Simulation summary

* SnTeSe4 in P2/m: r2SCAN+rVV10 calculated E_gap 0.00 eV
* ordered In0.5Ga0.5N in P3m1, trigonal, pressurized to 6 GPa: hybrid DFT (HSE06) calculated E_gap 1.62 eV; vs expt.: In0.5Ga0.5N (alloy, wurtzite, P63mc): band gap = 1.75 eV (film, 295 K, optical absorption)
* Eu3GaP3 in Cmce, orthorhombic: hybrid DFT (HSE06) calculated E_gap 0.00 eV
* TiNbVW in F-43m, at 1.5 GPa: hybrid DFT (HSE06) calculated E_gap 0.00 eV
* Sr2MoO5 in P1, triclinic: G0W0 with spin-orbit coupling calculated E_gap 4.73 eV
* Pb2InNpCl8 in P2/m, monoclinic: r2SCAN+rVV10 calculated E_gap 1.77 eV
* ordered Cs0.5K0.5CaAs in P4mm, tetragonal: hybrid DFT (HSE06) calculated E_gap 1.93 eV
* HfInS2 in R-3m, rhombohedral: SCAN calculated E_gap 0.00 eV
* Y(CO3)2 in I-42d, tetragonal: DFT (r2SCAN) calculated E_gap 0.00 eV
* K3Tb2BiTe6 in C2/m, monoclinic: hybrid DFT (HSE06) (remark: 4f levels left out) calculated E_gap 2.64 eV
* Bi2Cu2ZrO4S2 in I4/mmm, tetragonal: hybrid DFT (HSE06) calculated E_gap 1.31 eV
* Y2SiO4S in Pbcm, orthorhombic: hybrid DFT (HSE06) calculated E_gap 3.70 eV
* CsNbO(SO4)2 in Pnma, orthorhombic: DFT (r2SCAN) calculated E_gap 3.40 eV
* VMo4 in R-3m, rhombohedral: hybrid DFT (HSE06) calculated E_gap 0.00 eV
* ZnB12O14(OH)10 in P21/c: DFT (LDA) (remark: it relaxed far from the starting structure) calculated E_gap 5.63 eV
* C12H16O3S in P21, monoclinic: r2SCAN+rVV10 calculated E_gap 3.94 eV
* LaTeCl in P4/nmm, tetragonal: hybrid DFT (HSE06) calculated E_gap 1.19 eV
* titania in Pbcn, orthorhombic: hybrid DFT (HSE06) calculated E_gap 3.70 eV; vs expt.: TiO2 (phase not stated): band gap = 3.0 eV (298 K)
* MgZrRuRh in P-42m, tetragonal: HSEsol+SOC calculated E_gap 0.00 eV
* KCdInCl6 in P312, trigonal, using the RbCdInCl6 cell parameters: DD-r2SCANH calculated E_gap 6.97 eV
* Th2NAsO in P2/m, monoclinic: hybrid DFT (HSE06) calculated E_gap 1.24 eV
* antimony arsenide in R3m, rhombohedral: r2SCAN+rVV10, corrected for spin-orbit coupling calculated E_gap 0.00 eV; vs expt.: band gap = 0 eV (metallic, no gap)
* Pb2Nb2O3(SeO3)4 in C2/c, monoclinic: r2SCAN+D4 calculated E_gap 3.03 eV; vs expt.: Pb2Nb2O3(SeO3)4 (monoclinic): band gap = 3.15 eV
* BaCaLa2Ni in P4/mmm, tetragonal: DFT (r2SCAN) calculated E_gap 0.00 eV